orthorhombic Mg₂TaN₃ (space group Cmc2₁), at 300 kelvin by r2SCAN meta-GGA → lattice thermal conductivity along the a axis within a single 100 nm grain 11 W m-1 K-1, grain-interior phonon thermal conductivity parallel to b at 100 nm grain size 11 W m-1 K-1, single-grain lattice thermal conductivity κ_l (c axis, 100 nm grain) 19 W m-1 K-1
tetragonal C₂₀H₂₄Cl₂N₈Ru (space group I4) by r2SCAN+rVV10 → C11 24.1 GPa, C12 8.4 GPa, C13 7.3 GPa, C33 14.6 GPa, C44 3.4 GPa, C66 2.7 GPa
tetragonal CoIn₃ (space group P4₂/mnm), uniaxial strain ε = +2.25% along [110] by r2SCAN meta-GGA → average strain perpendicular to the loading direction -0.626 %
tetragonal CuNi₂Al₃ (space group P4/mmm) by MS-PBEl → mean atomic volume 12.2 Å³ per atom
triclinic C₂₈H₂₄N₂O₄S₄ (space group P-1), P = 2 GPa by r2SCAN+rVV10 (remark: doubtful: the cell isn't fully relaxed) → mean atomic volume 9.0 Å³ per atom; vs lab value: C28H24N2O4S4 (P-1) at ambient pressure: volume 10.78 Å³/atom (296 K, diffraction)
RbPb2NpBr8 (space group P2/m) by r2SCAN+rVV10 → hole effective mass along a direction 8° from [101] 5.8 mₑ, hole effective mass along a direction 8° from [10−1] 18 mₑ
hexagonal LiO (space group P6₃/mmc) by DFT (PBEsol) → incompressibility 77 GPa; vs lab value: bulk modulus 94.77 GPa (powder, synchrotron XRD in a diamond anvil cell to 57 GPa)
(BaO)₀.₄₅(ZnO)₀.₃₂(SiO₂)₀.₂₃ glass by r2SCAN+rVV10 (remark: a learned potential made the glass; this method failed its lab check; its conductivities tend to be low) → k_AF (T = 100 K) 0.313 W m-1 K-1, k_AF (T = 150 K) 0.374 W m-1 K-1, k_AF (T = 200 K) 0.412 W m-1 K-1, k_AF (T = 250 K) 0.437 W m-1 K-1, k_AF (T = 400 K) 0.476 W m-1 K-1, k_AF (T = 500 K) 0.489 W m-1 K-1
hexagonal Ba₂Mg₂Sb₂O (space group P6₃/mmc) by r2SCAN+rVV10 shifted to the HSE06 gap → calculated offset of the absorption onset above the band gap 0.77 eV, direct absorption onset at α = 10 μm⁻¹ 2.32 eV, direct-transition absorption coefficient α(589 nm) 0.48 per μm, η_max of an ideal 0.5 μm thick solar cell (direct transitions only) 11.9 %
RbZn4P3 (space group P4/mmm) by r2SCAN shifted to the HSE06 gap → refractive index n (λ → ∞) 2.96, high-frequency dielectric constant 8.74, index of refraction at 589 nm 3.29, Δn (long-wavelength limit) 0.118, birefringence value (Δn) at λ = 589 nm 0.130, direct absorption onset at α = 1 μm⁻¹ 2.28 eV
tetragonal CoNi₃Se₂S₂ (space group P-42m), superlattice with 2/2 periodicity by HSE06 hybrid DFT (remark: doubtful) → calculated energy band gap 0.00 eV
Sc3Mg2Cu3 (space group Immm) by r2SCAN meta-GGA → real dielectric function ε_1(633 nm) -8.3, ε_2 at 633 nm 13
cubic ordered In₀.₈₇₅Al₀.₁₂₅P (space group F-43m), vacant Al site by r2SCAN+rVV10 with HSE06 band edges (remark: further charges may be stable) → emission FWHM at 300 K for electron capture in charge state -2 0.22 eV
orthorhombic Sr₂PdPtN₂ (space group Pmmm) by r2SCAN meta-GGA → E_form -0.72 eV per atom
tetragonal KBiZr₂O₆ (space group P4mm), lattice fixed to that of KBiTi₂O₆ by DFT-LDA → calculated energy band gap 3.30 eV
tetragonal Mg₂CdZn₂S₅ (space group I-4m2) by HSE06 hybrid DFT → calculated direct band gap 3.36 eV, calculated fundamental gap including spin–orbit effects 3.33 eV, crystallographic density D_x 3.40 g cm⁻³, signed distance to the hull of all other phases (positive above) 20 meV atom⁻¹
YC₂ on top of AlGaN₂(000-1) by r2SCAN with HSE06 band edges (remark: this method failed its lab check) → n-type Schottky barrier height 2.09 eV, p-type Schottky barrier height 2.10 eV
CuPt-ordered GaAs₀.₅P₀.₅, vacant As site by r2SCAN with HSE06 band edges (remark: further charges may be stable) → (-2/-3) CTL above the VBM 1.75 eV, (-2/-3) CTL below the CBM 0.11 eV
tetragonal Si₅H₈Cl₄ (space group I-4) by r2SCAN+rVV10 → E_form -0.42 eV per atom
cubic LiMg₂Ga (space group Fm-3m) by HSE06 with spin–orbit coupling → ratio of electrical conductivity to relaxation time at 300 K without doping 280 ×10¹⁸ per Ω m s, ratio of electrical conductivity to relaxation time at 600 K without doping 290 ×10¹⁸ per Ω m s, ratio of electrical conductivity to relaxation time at 900 K without doping 300 ×10¹⁸ per Ω m s
rhombohedral YZr₂Fe₉ (space group R-3m) by r2SCAN meta-GGA → ρ × λ (worst axis) 31.6 ×10⁻¹⁶ Ω m², current spin polarisation P 10 %
orthorhombic PtOF₂ (space group Pca2₁) by r2SCAN with spin–orbit coupling (remark: The undoped crystal's own electrons and holes change the coefficient by 10 μV/K or more up to 10¹⁸ per cm³ at 600 K and up to 10²⁰ at 900 K, and the second set's often at heavier doping and lower temperature too. Those values, of which some even have their sign reversed, hang on the gap, and on giving electrons and holes the same relaxation time. r2SCAN usually makes a gap too narrow. HSE06 gives these bands a gap of 2.24 eV; The holes are so heavy that they may hop rather than move in bands, which the calculation assumes) → thermoelectric power of the undoped crystal at 600 K with density-of-states scattering -679 μV K⁻¹, thermoelectric power of the undoped crystal at 900 K with density-of-states scattering -475 μV K⁻¹
hexagonal La₃Pd₂CuIn₃(11-21) (space group P-62m), terminated by CuIn over La by r2SCAN meta-GGA → work function 3.69 eV
BaMoₓW₁₋ₓO₄ (x = 0.65) (space group I4₁/a), random substitutional alloy by r2SCAN meta-GGA → mixing energy per atom (ΔE_mix) 0.1 meV atom⁻¹, interaction parameter Ω 0.002 eV per shared site, crystallographic density D_x 5.41 g cm⁻³, excess volume relative to Vegard's law 0.0 %